Computed values

We ran r²SCAN shifted to the HSE06 gap on La5CuS8 (space group I-4) and found that its theoretical blueshift of the absorption onset from the bandgap is 0.59 eV, its optical absorption edge at 10 μm⁻¹ (direct transitions only) is 3.36 eV, its direct optical absorption coefficient α at λ = 589 nm is 0.00 per μm and its ideal PCE at 0.5 μm absorber thickness (direct transitions only) is 8.0 %.
When HfPTi2 (space group Cmcm) is calculated with r²SCAN, the reflectance at 450 nm is 48 %, the reflectance at 550 nm is 48 %, the reflectance at 633 nm is 52 % and the reflectance at 650 nm is 52 %.
Measurements on Sr2Nb2O7 (layered perovskite, Cmc21) find a band gap of 4.0 eV. When strontium pyroniobate (Sr2Nb2O7) (space group C2/m) is calculated with r²SCAN, the theoretical smallest direct gap is 4.70 eV.
When electron carriers in α-quartz-type gallium arsenate (space group P3_121) is calculated with HSE06 with spin–orbit coupling, the thermoelectric power at room temperature and a carrier density of 1e+18 cm⁻³ is -384 uV/K, the thermoelectric power at room temperature and a carrier density of 1e+19 cm⁻³ is -195 uV/K and the thermoelectric power at room temperature and a carrier density of 1e+20 cm⁻³ is -59 uV/K.
We ran r²SCAN+rVV10 on the B1 cesium hydride (111) surface (top layer a half layer of H, then Cs, from the bulk band edges) and found that its surface EA is 1.74 eV.
When C7H17NaO10 (space group P2_1) is calculated with r²SCAN+rVV10 shifted to the HSE06 gap, the refractive index in the long-wavelength limit is 1.54, the high-frequency relative permittivity is 2.38, the refractive index at a wavelength of 589 nm is 1.55, the optical birefringence (λ → ∞) is 0.029, the birefringence (λ = 589 nm) is 0.031 and the V-number is 75.
We ran r²SCAN with spin–orbit coupling on PbMgHg2F8 (space group P2/m) and found that its valence-band spin splitting is 0.00 meV, its spin-splitting coefficient αVB is 0.00 eV Å, its conduction-band spin splitting is 0.00 meV and its coefficient α of the linear-in-k spin splitting in the conduction band is 0.00 eV Å.
We ran SOGGA on Ba3NiRu2Ir3As6 (space group F222) (+2.4% biaxial strain in the (100) plane) and found that its average DOS within approximately ±0.4 eV of the Fermi level is 0.616 states/eV per atom.
When Au3BiCuIn (space group P3m1) is calculated with PET-OMat-S (machine-learned potential) (remark: doubtful: it relaxed to a cell whose proportions differ from the given one's by over 8%), the lowest zone-centre optic mode frequency (negative when imaginary) is 33.81 cm^-1.
When LiNaSe3Zr (space group P2_1/m) is calculated with r²SCAN, the effective mass of electrons along the crystallographic b axis is 0.43 m_0, the effective electron mass at 14° to the c direction is 5.5 m_0 and the electron mass in a direction 14° away from the perpendicular to the b–c plane is 12 m_0.
When CrCuSe3Sr (space group Cmcm) is calculated with r²SCAN with spin–orbit coupling, the spin contribution to the magnetization is 0.27 T.
We ran Boltzmann equation in PET-MAD, on a structure that the potential relaxed and DFT didn't, with Cs's mass set to 85.5 on Bi2Cs3Y (space group Ibam) (temperature: 300, mass of: Cs, mass: 85.5) and found that its average lattice thermal conductivity at room temperature from the Boltzmann transport equation (machine-learned potential, mass of one element changed) is 0.35 W/m·K, its largest principal value of the MLIP-BTE lattice thermal conductivity tensor at room temperature after mass substitution on one element is 0.59 W/m·K, its lattice thermal conductivity along the least conductive direction at room temperature (BTE, machine-learned potential, atomic mass of one element changed) is 0.22 W/m·K, its MLIP-BTE phonon thermal conductivity anisotropy factor (highest/lowest direction) at room temperature with one element's atomic mass modified is 2.75, its average isotopically pure lattice thermal conductivity at room temperature (BTE, machine-learning potential, atomic mass of one element changed) is 0.35 W/m·K and its mean frequency-normalised phonon broadening at room temperature from Boltzmann transport using an ML force field with one element's atomic mass artificially changed is 5.25 %.
We ran r²SCAN+rVV10 on Br6Cl2GePb3 (space group C2/m) and found that its average volume of lead atoms by Bader partitioning is 25.0 Å3, its average volume of germanium atoms by Bader partitioning is 17.8 Å3, its average volume of bromine atoms by Bader partitioning is 38.6 Å3 and its average volume of chlorine atoms by Bader partitioning is 34.7 Å3.
We ran r²SCAN+rVV10 on hexagonal C(0001) deposited on orthorhombic SrGa2Te4(010) and found that its minimum distance across the interface d_min is 3.06 Å and its dipole potential step across the interface is 0.431 eV.
We ran r²SCAN on a neutral O-site vacancy in GdO12Y7 (space group I2_12_12_1) (8d (0.13, 0.1, 0.14), O-rich chemical potentials) and found that its formation energy is 6.97 eV.
We ran r²SCAN+rVV10 shifted to the HSE06 gap on Br8Ge3Li2 (space group C2/m) and found that its refractive index in the long-wavelength limit is 2.28, its high-frequency relative permittivity is 5.22, its refractive index at a wavelength of 589 nm is 2.42, its optical birefringence (λ → ∞) is 0.013, its birefringence (λ = 589 nm) is 0.017 and its V-number is 13.
In experiments on Nb (Im-3m), the volume is 18.07 Å³/atom (diffraction). We ran PBEsol+SOC on niobium (Nb) and found that its volume is 17.8 Å^3/atom.
When hole carriers in ordered Hg0.5Cd0.5Se (space group Pmn2_1) is calculated with r²SCAN with spin–orbit coupling (remark: The undoped crystal's own electrons and holes change the coefficient by 10 μV/K or more up to 10¹⁸ per cm³ at 300 K, up to 10¹⁹ at 600 K and up to 10²⁰ at 900 K, and the second set's often at heavier doping and lower temperature too. Those values, of which some even have their sign reversed, hang on the gap, and on giving electrons and holes the same relaxation time. r2SCAN usually makes a gap too narrow. HSE06 gives these bands a gap of 0.56 eV), the maximum S²σ/τ at room temperature for abs(S) ≥ 100 μV/K is 4.7 ×10¹⁰ W/(m K² s) and the maximum S²σ/τ at 600 K for abs(S) ≥ 100 μV/K is 18 ×10¹⁰ W/(m K² s).
In the lab, KOH (P21/m) shows a cohesive energy of 980.82 kJ/mol, or 3.3885 eV per atom (enthalpy of atomisation at 298 K) and a density of 2.06 g/cm³ (298 K). We ran r²SCAN on KOH (space group Cmc21) and found that its E_hull is 0.0 meV per atom, its atomization energy per atom is 3.45 eV/atom and its mass per unit volume is 2.29 g/cm³.
When a random alloy of Ba3V1.3Nb0.7O8 (space group R-3m) is calculated with HSE, the theoretical energy gap including spin-orbit interaction is 5.46 eV, the theoretical smallest direct gap is 5.67 eV and the theoretical bowing constant of the band gap is 1.33 eV.
When PtRhZn6 (space group Pmm2) is calculated with r²SCAN, the C44 is 31.0 GPa, the C55 is 52.6 GPa and the C66 is 32.2 GPa.
When tetragonal IrO2(100) deposited on orthorhombic CdP2(100) is calculated with r²SCAN+rVV10, the minimum distance across the interface d_min is 1.62 Å and the dipole potential step across the interface is 1.96 eV.
We ran MS-B86bl on GeSSc2 (space group R-3m) (keeping the Sc2SiS lattice) and found that its average DOS within approximately ±0.2 eV of the Fermi level is 0.276 states/eV per atom and its average Fermi velocity is 4.808 10⁵ m/s.
We ran HSE on a substitutional F impurity at the Te site in Cu2HfTe3 (space group C2/m) (atomic position 4i: 0.42, 0, 0.64) and found that its (+/0) level relative to the valence band maximum is 0.49 eV and its (+/0) level's depth below the conduction band minimum is 0.06 eV.
We ran HSE06 with spin–orbit coupling on electrons in Cd2TeSe (space group R3m) and found that its thermoelectric power at 600 K and a carrier density of 1e+18 cm⁻³ is -303 uV/K and its thermoelectric power at 600 K and a carrier density of 1e+19 cm⁻³ is -132 uV/K.
We ran r²SCAN+rVV10 on Cs4O4Sn (space group P2_1/c) and found that its C44 is 8.4 GPa, its C55 is 13.3 GPa, its C66 is 6.3 GPa, its C15 is -2.1 GPa, its C25 is -0.9 GPa and its C35 is 0.1 GPa.
We ran GGA-PBEsol on AgF6GeTl (space group P312) and found that its bulk modulus K is 26 GPa.
We ran r²SCAN on gadolinium oxyhydride (GdHO) (space group F-43m) and found that its max. atomic moment is 6.86 μB, its saturation magnetisation μ_0M_s is 0.00 T and its ferromagnetic stabilization energy relative to the lowest competing magnetic order is -6 meV per magnetic atom.
When Al2Ni9Ti (space group P4/mmm) is calculated with r²SCAN, the imaginary dielectric function ε2 (interband only) at 3 eV is 15 and the imaginary dielectric function ε2 (interband only) at 5 eV is 7.4.
We ran r²SCAN on GaHf2Sb3 (space group P-4m2) and found that its volume is 22.1 Å^3/atom.
We ran DD-RSH-CAM on Bi2SbScTe6 (space group Pm) and found that its theoretical maximum gap around the Fermi energy is 0.943 eV and its theoretical HOMO-LUMO gap is 0.943 eV.
When PoRuSb (space group P2_1/c) is calculated with r²SCAN, the volume is 23.6 Å^3/atom.